Computed values

Co4Cs3O8 in No. 81; HSE06; band gap by HSE06: 2.66 eV
Fe2La3NaO9 in No. 158; HSE06; band gap by HSE06: 0.90 eV
F3LiV in No. 36; HSE06; band gap by HSE06: 4.02 eV
Br5Mn4N in No. 164; HSE06; band gap by HSE06: 0.58 eV
CrO4Si in No. 109; HSE06; band gap by HSE06: 0.95 eV
pyrochlore Mn2O7Tl2; HSE06; band gap by HSE06: 1.19 eV [measured: optical gap = 1.6 eV (polycrystal, 295 K, interband onset of optical conductivity)]
Li2NiCoO4 in P2/m; HSE06; band gap by HSE06: 1.63 eV
CuFe2Na3O6 in No. 164; HSE06; band gap by HSE06: 1.92 eV